formula, symmetry, system, functional, result, observed
Nb2WO8, Cm, -, MACE-MPA-0 (machine-learned potential), lowest optical phonon at the zone centre (negative if imaginary) 13.48 cm⁻¹, -
tantalum pentoxide (Ta2O5), Cmmm, strained +2.4% in shear between [100] and [010], GGA-PBEsol, lowest optical phonon at the zone centre (negative if imaginary) 15.12 cm⁻¹; mean lattice thermal conductivity at 300 K 12.79 W/(m K); mean lattice thermal conductivity at 300 K with a single isotope of each element 12.79 W/(m K), "Ta2O5 (phase not stated): thermal conductivity 0.12 W/(m K) (cross-plane, 0.5-2.0 um sputtered film on silicon)"
YScIn2N4, P4mm, -2% biaxial strain parallel to (001), GGA-PBEsol, lowest optical phonon at the zone centre (negative if imaginary) 104.3 cm⁻¹, -
Cd2MgSe2Te, Immm, on the lattice of Pb2MgSe2Te, GGA-PBEsol, lowest optical phonon at the zone centre (negative if imaginary) -75.10 cm⁻¹, -
Zn2STe, P3m1, -, GAM, lowest optical phonon at the zone centre (negative if imaginary) 34.67 cm⁻¹, -
Fe3PtNi2, Pmma, -, MACE-MPA-0 (machine-learned potential), lowest optical phonon at the zone centre (negative if imaginary) 78.03 cm⁻¹, -
MgCu2GeSe3Te, Cm, on the lattice of MgCu2SiSe3Te, r²SCAN, lowest optical phonon at the zone centre (negative if imaginary) 51.85 cm⁻¹, -
InCu3S2, C2/m, -, r²SCAN, lowest optical phonon at the zone centre (negative if imaginary) -32.21 cm⁻¹, -
ScCu2Zn, P4/mmm, -, GGA-PBEsol, lowest optical phonon at the zone centre (negative if imaginary) 139.1 cm⁻¹, -
MgPt2In, I4/mmm, -3% biaxial strain in the (001) plane, HSE06, lowest optical phonon at the zone centre (negative if imaginary) 87.41 cm⁻¹, -
MnAu2Ga, Fm-3m, -, r²SCAN, lowest optical phonon at the zone centre (negative if imaginary) 75.30 cm⁻¹, -
Ti2TaAu, Ama2, -, PET-OMAD-S (machine-learned potential), lowest optical phonon at the zone centre (negative if imaginary) 92.13 cm⁻¹, -
TaNb3Ni2, Fmm2, cell parameters taken from TaW3Ni2, GGA-PBEsol, lowest optical phonon at the zone centre (negative if imaginary) 106.5 cm⁻¹, -
1T-vanadium diselenide, P-3m1, strained +4.5% in shear between [1-100] and [11-20], r²SCAN+D3(BJ), lowest optical phonon at the zone centre (negative if imaginary) 140.9 cm⁻¹, -
CsRbLi4I6, C2/m, -, GGA-PBEsol, lowest optical phonon at the zone centre (negative if imaginary) 22.45 cm⁻¹; mean electronic relative permittivity 3.517; long-wavelength refractive index (mean over directions) 1.875, -
2H-tungsten disulfide, P63/mmc, strained +1.12% in shear between [11-20] and [0001], MACE-MPA-0+D3(BJ) (machine-learned potential), lowest optical phonon at the zone centre (negative if imaginary) 20.41 cm⁻¹, -
KRhF6, R-3, -, r²SCAN, lowest optical phonon at the zone centre (negative if imaginary) -823.7 cm⁻¹, -
wurtzite zinc telluride, -, strained +3.38% in shear between [0001] and [1-100], GGA-PBEsol, lowest optical phonon at the zone centre (negative if imaginary) 42.11 cm⁻¹; mean lattice thermal conductivity at 300 K 16.70 W/(m K); lattice thermal conductivity across the c axis at 300 K 16.74 W/(m K); lattice thermal conductivity along the c axis at 300 K 16.63 W/(m K); mean lattice thermal conductivity at 300 K with a single isotope of each element 17.30 W/(m K), "unstrained ZnTe (F-43m): thermal conductivity 18 W/(m K) (300 K); unstrained ZnTe (cubic, F-43m): thermal conductivity 0.18 W/(cm K) (300 K)"
B3AlP3As, Amm2, -, GGA-PBEsol, lowest optical phonon at the zone centre (negative if imaginary) 52.95 cm⁻¹, -
Sc2HfZnN, P4/mmm, -, PET-OMat-S (machine-learned potential), lowest optical phonon at the zone centre (negative if imaginary) 113.5 cm⁻¹, -
TiNb2Ge2, P4/mbm, -, GGA-PBEsol, lowest optical phonon at the zone centre (negative if imaginary) 107.4 cm⁻¹, -
Ca2CdNi2, Immm, -, GGA-PBEsol, lowest optical phonon at the zone centre (negative if imaginary) 100.7 cm⁻¹, -
cubic perovskite BaMoO3, Pm-3m, "+3.6% (001) biaxial strain, out-of-plane dimension fixed", r²SCAN, lowest optical phonon at the zone centre (negative if imaginary) 119.9 cm⁻¹, -
BaGaAlSe4, P4/nbm, +1.5% biaxial strain parallel to (001), rVV10, lowest optical phonon at the zone centre (negative if imaginary) 31.01 cm⁻¹, -
SrMg2In, F-43m, -, HSE06, lowest optical phonon at the zone centre (negative if imaginary) 108.1 cm⁻¹, -
GaAl3P3Sb, Amm2, -, GFN1-xTB (tight binding), lowest optical phonon at the zone centre (negative if imaginary) 29.81 cm⁻¹, -
NaBeAs, P-6m2, cell parameters taken from NaBeP, HSE06, lowest optical phonon at the zone centre (negative if imaginary) 141.4 cm⁻¹, -
2H-TaTe2, P63/mmc, -, r²SCAN+rVV10, lowest optical phonon at the zone centre (negative if imaginary) 20.72 cm⁻¹, -
Cd3HgS2Se2, R3m, -, Stillinger-Weber (force field), lowest optical phonon at the zone centre (negative if imaginary) 44.29 cm⁻¹, -
KAg3ZrSe4, P-43m, -, HSE06, lowest optical phonon at the zone centre (negative if imaginary) 39.21 cm⁻¹, -
wurtzite cadmium oxide, P63mc, -, AM05, lowest optical phonon at the zone centre (negative if imaginary) 57.46 cm⁻¹, -
Ga3N2As, P3m1, +1% biaxial strain in the (10-10) plane, r²SCAN, lowest optical phonon at the zone centre (negative if imaginary) 47.87 cm⁻¹, -